In the laboratory, NaBrO3 (P213, 20 atoms per cell, 303 K, X-ray diffraction) shows a cell volume of 301.8 Å³.

According to lab measurements, MnIr (P4/mmm, 2 atoms per cell, diffraction) has a cell volume of 27.07 Å³.

In the laboratory, KNaSe (Pnma, 12 atoms per cell, diffraction) shows a cell volume of 336 Å³.

According to lab measurements, SiO2 (low-cristobalite, P41212, 12 atoms per cell) has a cell volume of 172.3 Å³.

In the laboratory, S (P2/c, 32 atoms per cell, diffraction) shows a cell volume of 838.8 Å³.

In the laboratory, HfS2 (hexagonal, P-3m1, 3 atoms per cell) shows a cell volume of 67.01 Å³.

In the laboratory, SrTaO2N (alloy, I4/mcm, 20 atoms per cell, 298 K, neutron powder diffraction) shows a cell volume of 263.2 Å³.

According to lab measurements, Cd (hcp, P63/mmc, 2 atoms per cell, 298 K) has a cell volume of 42.93 Å³.

According to lab measurements, La3Ni2B2N3 (I4/mmm, 20 atoms per cell, diffraction) has a cell volume of 286 Å³.

In the laboratory, Mn4N (perovskite, Pm-3m, 5 atoms per cell, 293 K) shows a cell volume of 58.01 Å³.

In the laboratory, Ba2MgWO6 (Fm-3m, Z = 4, powder X-ray diffraction) shows a cell volume of 531.3 Å³.

According to lab measurements, ZrH6NOF5 (P21/c, Z = 4, diffraction) has a cell volume of 534.4 Å³.

In the laboratory, Hg2CN2Cl2 (P21/c, Z = 4, diffraction) shows a cell volume of 553 Å³.

In the laboratory, LiBeH5N2F4 (Pna21, 52 atoms per cell, diffraction) shows a cell volume of 443.7 Å³.

In the laboratory, Nd2Fe17N3 (R-3m, hexagonal axes, Z = 3) shows a cell volume of 839.3 Å³.

In the laboratory, EuB2O4 (Pbcn, 28 atoms per cell, diffraction) shows a cell volume of 345.4 Å³.

According to lab measurements, LiB3O5 (Pna21, 36 atoms per cell, 173 K, diffraction) has a cell volume of 323.2 Å³.

According to lab measurements, RbIn6Au4 (P-6m2, 11 atoms per cell, 293 K, diffraction) has a cell volume of 253.5 Å³.

In the laboratory, TmPdSn (Fe2P type, P-62m, Z = 3) shows a cell volume of 186.9 Å³.

In the laboratory, MoS2 (rhombohedral, R3m, hexagonal axes, Z = 3) shows a cell volume of 159.6 Å³.

According to lab measurements, Hf4CuSi4 (C2/m, 18 atoms per cell, 296 K, diffraction) has a cell volume of 295.8 Å³.

In the laboratory, CaAl2Si2 (P-3m1, 5 atoms per cell, diffraction) shows a cell volume of 105.5 Å³.

In the laboratory, SrTaO2N (tetragonal perovskite, I4/mcm, 20 atoms per cell) shows a cell volume of 261.9 Å³.

According to lab measurements, Li3BN2 (P42/mnm, Z = 2, diffraction) has a cell volume of 113.4 Å³.